Computed values

Calculations on tetragonal Al1 Fe1 Hf4 (space group P4/mcc) with r2SCAN meta-GGA yield a states at Fermi level with spin-orbit coupling of 0.73 per eV per atom and a cohesive energy with spin-orbit coupling of 5.54 eV/atom.
Calculations on Cr<sub>Ti</sub> in Ti–O glass (33.3 at.% Ti and 66.7 at.% O) with HSE06 hybrid DFT (remark: this method failed its lab check; a learned potential made the glass) yield a standard deviation over sites of the transition level above valence band (+1/0) of 0.17 eV, a standard deviation over sites of the transition level above valence band (0/-1) of 0.25 eV and a standard deviation over sites of the transition level above valence band (+1/-1) of 0.11 eV.
Calculations on orthorhombic Co1 In2 Mg1 (space group Cmcm) with r2SCAN+SOC yield a magnetic anisotropy constant of 0.78 MJ/m³, a magnetic anisotropy energy of 0.37 meV per magnetic atom and a spin magnetisation of 0.15 T.
With HSE06+SOC, we obtain for orthorhombic Ba1 Si1 (space group Cmcm) a undoped Seebeck coefficient with scattering by density of states (300 K) of 32 μV/K, a undoped Seebeck coefficient with scattering by density of states (600 K) of 48 μV/K and a undoped Seebeck coefficient with scattering by density of states (900 K) of 49 μV/K.
With r2SCAN+rVV10 shifted to the HSE06 gap, we obtain for Bi2IrS4Br (space group C2/m) a calculated onset above band gap of 0.79 eV, an onset of direct absorption at 10 per μm of 2.48 eV, a direct absorption at 589 nm of 0.00 per μm and an efficiency of an ideal solar cell 0.5 μm thick by direct absorption of 10.2 %.
With r2SCAN with HSE06 band edges, we obtain for a ScSi contact to ZnTe(001) (remark: this method failed a lab check: a barrier's change between two contacts on one III–V crystal; this method failed a lab check: a barrier's change between two nitrides or other such compounds on Si or Ge) an electron barrier of 0.95 eV and a hole barrier of 1.01 eV.
With HSE06+D3, we obtain for chalcopyrite AgAlSe2 (space group I-42d) a volume of 23.7 Å³/atom. When it is measured, the volume is 23.83 Å³/atom (diffraction).
With r2SCAN+U, we obtain for hexagonal MnInO<sub>3</sub> (space group P6<sub>3</sub>cm) a hole mass (in the ab plane) of 5.6 m_e and a hole mass (along c) of 39 m_e.
With r2SCAN meta-GGA, we obtain for tetragonal Au1 Ge1 Rh2 (space group P4/mmm) a volume of 14.8 Å³/atom.
With r2SCAN+rVV10, we obtain for a neutral Cl vacancy in CoCNO2H5Cl2 (space group C2/c) (48-atom cell) a net spin moment of the cell of 11 μB and a largest spin moment on one atom of 2.522 μB.
With r2SCAN+rVV10, we obtain for K3Dy2HoSe6 (space group C2/m) a hole mass (along b) of 0.49 m_e, a hole mass (along a) of 0.49 m_e and a hole mass (normal to the ab plane) of 3.0 m_e.
Calculations on Ge3MoO8 (space group C2/m) with r2SCAN meta-GGA yield a net magnetic moment of 0.00 μB/atom.